formula; symmetry; case; method; result; experiment
wurtzite zinc sulfide; P63mc; -2% (0001) biaxial strain; DFT (r2SCAN); "directionally averaged hole effective mass (harmonic mean) 0.479 mₑ; energy difference ΔE with respect to the unstrained lattice 8.472 meV/atom; mean in-plane stress σ_∥ (positive = tensile) -3.381 GPa"; unstrained ZnS (P63mc): hole mass = 1.4 m_e (along c, top)
NbSSe; Pm; sheet, 2 layers; PBE+D3(BJ); energy of cleavage 0.6 J m⁻²; -
cesium silver bismuth bromide; Fm-3m; -; PET-OMAD-S (machine-learned potential); "longitudinal sound speed in the polycrystalline material 2.734 km/s; aggregate shear-wave velocity V_S 1.357 km/s; Θ_D (elastic) 138.6 K"; -
AlCdBO4; I-4; -; DFT (r2SCAN); average volume per atom 11 Å3/atom; -